Experiment gives LiGa2Ir (Fm-3m, Z = 4, diffraction) a unit cell volume of 216 Å³.

Experiments find that CsBe2BO3F2 (R32, hexagonal axes, Z = 3, 293 K, diffraction) has a unit cell volume of 367 Å³.

Experiments find that K3NbO8 (K3CrO8 type, I-42m, 24 atoms per cell) has a unit cell volume of 363 Å³.

Experiments find that SiO2 (P6/mmm, 102 atoms per cell, diffraction) has a unit cell volume of 1840 Å³.